First-principles data

We ran a Pourbaix diagram (r2SCAN, with tabulated energies of ions and oxides) on SrAl4 (space group I4/mmm) (pH: 7) and found that its driving force to decompose in water at pH 7 and 1.23 V is 7.90 eV per atom and its share of its atoms other than O and H that dissolve or leave as gas at pH 7 and 1.23 V is 20 %.
We ran a Pourbaix diagram (r2SCAN+rVV10, with tabulated energies of ions and oxides) on CdP2H6I2 (space group C2/m) (pH: 7) and found that its driving force to decompose in water at pH 7 and 1.23 V is 2.55 eV per atom, its share of its atoms other than O and H that dissolve or leave as gas at pH 7 and 1.23 V is 100 % and its volume of the solids with oxygen that it turns into at pH 7 and 1.23 V, over its own is 0.0.
When Au9Cd2 (space group P-1) (pH: 7) is calculated with a Pourbaix diagram (r2SCAN, with tabulated energies of ions and oxides), the driving force to decompose in water at pH 7 and 1.23 V is 0.40 eV per atom, the share of its atoms other than O and H that dissolve or leave as gas at pH 7 and 1.23 V is 18 % and the volume of the solids with oxygen that it turns into at pH 7 and 1.23 V, over its own is 0.0.
We ran a Pourbaix diagram (r2SCAN, with tabulated energies of ions and oxides) on LuNiP (space group P-6m2) (pH: 7) and found that its driving force to decompose in water at pH 7 and 1.23 V is 5.80 eV per atom, its share of its atoms other than O and H that dissolve or leave as gas at pH 7 and 1.23 V is 33 % and its volume of the solids with oxygen that it turns into at pH 7 and 1.23 V, over its own is 1.4.
We ran a Pourbaix diagram (r2SCAN, with tabulated energies of ions and oxides) on Cu5Ni2O7 (space group P-1) (pH: 7) and found that its driving force to decompose in water at pH 7 and 1.23 V is 0.08 eV per atom, its share of its atoms other than O and H that dissolve or leave as gas at pH 7 and 1.23 V is 29 % and its volume of the solids with oxygen that it turns into at pH 7 and 1.23 V, over its own is 0.8.
When Co6Ga5Ge3 (space group R3m) (pH: 7) is calculated with a Pourbaix diagram (r2SCAN, with tabulated energies of ions and oxides), the driving force to decompose in water at pH 7 and 1.23 V is 4.08 eV per atom, the share of its atoms other than O and H that dissolve or leave as gas at pH 7 and 1.23 V is 21 % and the volume of the solids with oxygen that it turns into at pH 7 and 1.23 V, over its own is 1.8.
When YMgAu2 (space group Fm-3m) (pH: 7) is calculated with a Pourbaix diagram (r2SCAN, with tabulated energies of ions and oxides), the driving force to decompose in water at pH 7 and 1.23 V is 3.34 eV per atom, the share of its atoms other than O and H that dissolve or leave as gas at pH 7 and 1.23 V is 50 % and the volume of the solids with oxygen that it turns into at pH 7 and 1.23 V, over its own is 0.0.
When CsKAu (space group Pnma) (pH: 7) is calculated with a Pourbaix diagram (r2SCAN, with tabulated energies of ions and oxides), the driving force to decompose in water at pH 7 and 1.23 V is 2.55 eV per atom, the share of its atoms other than O and H that dissolve or leave as gas at pH 7 and 1.23 V is 67 % and the volume of the solids with oxygen that it turns into at pH 7 and 1.23 V, over its own is 0.0.
When MgCu2Al (space group P3m1) (pH: 7) is calculated with a Pourbaix diagram (r2SCAN, with tabulated energies of ions and oxides), the driving force to decompose in water at pH 7 and 1.23 V is 4.19 eV per atom, the share of its atoms other than O and H that dissolve or leave as gas at pH 7 and 1.23 V is 25 % and the volume of the solids with oxygen that it turns into at pH 7 and 1.23 V, over its own is 1.6.
We ran a Pourbaix diagram (r2SCAN+U, with tabulated energies of ions and oxides) on potassium monoferrite (space group P2_12_12_1) (pH: 7) and found that its driving force to decompose in water at pH 7 and 1.23 V is 0.33 eV per atom, its share of its atoms other than O and H that dissolve or leave as gas at pH 7 and 1.23 V is 50 % and its volume of the solids with oxygen that it turns into at pH 7 and 1.23 V, over its own is 0.4.
We ran a Pourbaix diagram (r2SCAN, with tabulated energies of ions and oxides) on magnesium molybdate (space group Cmcm) (pH: 7) and found that its driving force to decompose in water at pH 7 and 1.23 V is 0.10 eV per atom, its share of its atoms other than O and H that dissolve or leave as gas at pH 7 and 1.23 V is 100 % and its volume of the solids with oxygen that it turns into at pH 7 and 1.23 V, over its own is 0.0.